{"compound": "K2Ag2SnTe4", "space_group": "Fmm2", "method": "r2SCAN+rVV10", "electron density of states mass [m_e]": 0.37, "effective density of conduction states at 300 K [per cm³]": 5.6e+18, "distance to the next conduction band [eV]": 1.89, "hole mass [m_e]": 0.56, "hole density of states mass [m_e]": 0.83, "effective density of valence states at 300 K [per cm³]": 1.9e+19}
{"compound": "ZnAuAg2", "space_group": "#123", "method": "r²SCAN", "states at the Fermi level per eV per atom of its element (Ag 4d)": 0.049, "states at the Fermi level per eV per atom of its element (Au 5d)": 0.075, "states at the Fermi level per eV per atom of its element (Zn 3d)": 0.004}
{"compound": "Mg2PN3", "space_group": "Cmc21", "system": "V on Mg's site, in the growth that favours it most", "method": "r2SCAN with HSE06 band edges", "formation energy with Fermi level in mid gap [eV]": 1.73}
{"compound": "OsCsH2Br8", "space_group": "#2", "method": "r2SCAN+rVV10", "mean on site force constant (Cs) [N/m]": 22, "mean on site force constant (Os) [N/m]": 269, "mean on site force constant (H) [N/m]": 85, "mean on site force constant (Br) [N/m]": 89}
{"compound": "Mo3Mn3B8", "space_group": "Pmm2", "system": "(110) surface", "method": "r²SCAN", "work function [eV]": 4.67}
{"compound": "Ba3As2O8", "space_group": "#166", "system": "H_i", "method": "HSE", "transition level above valence band (+1/-1) [eV]": 4.34, "transition level below conduction band (+1/-1) [eV]": 1.94}
{"compound": "Ni5PdPtCo", "space_group": "#123", "system": "+0.5% axial strain in the [110] direction", "method": "GGA-PBEsol", "mean transverse strain [%]": -0.171}
{"compound": "K2LiTaO4", "space_group": "I-4", "method": "r²SCAN", "electrons per atom (filled shells, K 3p)": 6.0, "band centre from the valence band top (filled shells, K 3p) [eV]": -11.58, "electrons per atom (filled shells, Ta 5d)": 2.6, "band centre from the valence band top (filled shells, Ta 5d) [eV]": -2.16, "electrons per atom (filled shells, O 2p)": 5.0, "band centre from the valence band top (filled shells, O 2p) [eV]": -1.10}
{"compound": "BaIrSbO6", "space_group": "P312", "method": "r²SCAN", "electron mass (in the ab plane) [m_e]": 20}
{"compound": "Pd6La2BAs", "space_group": "#166", "method": "r²SCAN", "elastic constant (C11) [GPa]": 182, "elastic constant (C12) [GPa]": 92.4, "elastic constant (C13) [GPa]": 101, "elastic constant (C33) [GPa]": 155, "elastic constant (C44) [GPa]": 44.0, "elastic constant (C14) [GPa]": -13.8}
{"compound": "CoCrO4·H2O", "space_group": "#15", "method": "r2SCAN+U shifted to the HSE06 gap", "refractive index at long wavelengths": 2.13, "electronic permittivity": 4.55, "refractive index at 589 nm": 2.29, "birefringence at long wavelengths": 0.193, "birefringence at 589 nm": 0.238, "Abbe number": 7.9}
{"compound": "Li7OF5", "space_group": "Cmcm", "method": "r²SCAN", "nearest neighbours (Li–O) [Å]": 1.86, "nearest neighbours (Li–F) [Å]": 1.87}
{"compound": "MgAs2", "space_group": "#98", "system": "holes", "method": "HSE06 + SOC", "Seebeck coefficient at 900 K (doping 1e+18 per cm³) [μV/K]": 584, "Seebeck coefficient at 900 K (doping 1e+19 per cm³) [μV/K]": 389, "Seebeck coefficient at 900 K (doping 1e+20 per cm³) [μV/K]": 220, "Seebeck coefficient at 900 K (doping 1e+21 per cm³) [μV/K]": 141}
{"compound": "YRbS2", "space_group": "#164", "method": "GGA-PBEsol", "volume [Å³ per atom]": 26.7, "measured": "YRbS2 (R-3m): volume 26.95 Å³/atom (302 K, diffraction)"}
{"compound": "AuCs2Br7", "space_group": "#139", "method": "GGA-PBEsol", "bulk modulus [GPa]": 14}
{"compound": "SnCs2O12H6", "space_group": "#147", "method": "r2SCAN+rVV10", "electron mass (in the ab plane) [m_e]": 2.5, "electron mass (along c) [m_e]": 1.6}
{"compound": "Hf6Sc9As2N10", "space_group": "#8", "system": "large pair separation", "method": "BEEF-vdW", "remark": "doubtful: it includes the strain energy of another functional's geometry", "interaction energy of the pair (negative for attraction) [eV]": -0.571}
{"compound": "Rh2Sr3O9", "space_group": "#167", "method": "r²SCAN", "mean electron effective mass [electron masses]": 10.00}
{"compound": "Ca2Sb2S5", "space_group": "#14", "system": "Pr_Ca, Wyckoff position 4e at (0.33, 0.23, 0.17)", "method": "r2SCAN+rVV10 with HSE06 band edges", "remark": "further charges may be stable", "unpaired electrons outside 4f shells (charge +1)": 0.00, "unpaired electrons outside 4f shells (charge 0)": 1}
{"compound": "1L-GeS contacted by PtTe", "method": "r2SCAN+rVV10 with HSE06 band edges", "remark": "this method failed a lab check: a barrier's change between two contacts, against spectra", "electron barrier [eV]": 1.547, "hole barrier [eV]": 0.852}
{"compound": "ordered Hg0.75Zn0.25S0.75Te0.25", "space_group": "#160", "method": "GGA-PBEsol", "remark": "without LO-TO splitting", "highest zone-center phonon frequency [cm⁻¹]": 277}
{"compound": "La4As3Se", "space_group": "#47", "method": "r2SCAN+rVV10", "nearest neighbours (La–As) [Å]": 3.03, "nearest neighbours (La–Se) [Å]": 3.07}
{"compound": "AlYbCsTe3", "space_group": "#63", "method": "r2SCAN+rVV10", "formation energy [eV per atom]": -1.25}
{"compound": "SnVHf", "space_group": "#129", "method": "r²SCAN", "mean Bader charge (Hf) [e]": 1.22, "mean Bader charge (V) [e]": 0.50, "mean Bader charge (Sn) [e]": -1.72}
{"compound": "CoBa2O4", "space_group": "#62", "method": "HSE", "sizes of the largest moments within atomic spheres (Co) [μB]": 3.03, "sizes of the largest moments within atomic spheres (O) [μB]": 0.40, "measured": "CoBa2O4 (monoclinic, P21/c): ordered moment 2.69 μB (single crystal, for Co, 5 K, single-crystal neutron diffraction)"}
{"compound": "YCr0.25P0.75O4", "space_group": "I41/amd", "system": "random alloy", "method": "r2SCAN+U", "mean sizes of spin moments in atomic spheres (Cr) [μB]": 0.77}
{"compound": "SnNbTa", "space_group": "#107", "method": "r²SCAN", "shear modulus [GPa]": 88.6, "Young's modulus [GPa]": 226, "Poisson ratio": 0.28, "density [g/cm³]": 11.4, "hydrostatic bulk modulus [GPa]": 170, "universal anisotropy index": 0.22}
{"compound": "GaCuI2Br2", "space_group": "#5", "method": "r2SCAN+rVV10", "field gradient Vzz (Cu) [×10²¹ V/m²]": 0.75, "field gradient's asymmetry (Cu)": 0.03, "quadrupole coupling size (Cu) [MHz]": 4.00, "highest NQR line (Cu) [MHz]": 2.00, "field gradient Vzz (Ga) [×10²¹ V/m²]": -0.94, "field gradient's asymmetry (Ga)": 0.07}
{"compound": "NdFeSi3", "space_group": "I4mm", "method": "r²SCAN", "volume [Å³ per atom]": 16.4}
{"compound": "RbTl2PaCl8", "space_group": "P2/m", "method": "r2SCAN+rVV10", "distance to the next valence band [eV]": 0.21}
{"compound": "BaScSiF", "space_group": "P4/nmm", "system": "+1.5% biaxial strain in the (100) plane, other dimensions held", "method": "MACE-MPA-0 (machine-learned potential)", "lowest optical phonon at the zone centre (negative if imaginary) [cm⁻¹]": 55.38}
{"compound": "huntite-type HoAl3B4O12", "method": "r2SCAN shifted to the HSE06 gap", "remark": "4f levels left out", "onset of direct absorption at 1 per μm [eV]": 7.60, "calculated onset above band gap [eV]": 0.07, "onset of direct absorption at 10 per μm [eV]": 8.26, "direct absorption at 589 nm [per μm]": 0.00, "efficiency of an ideal solar cell 0.5 μm thick by direct absorption [%]": 0.0}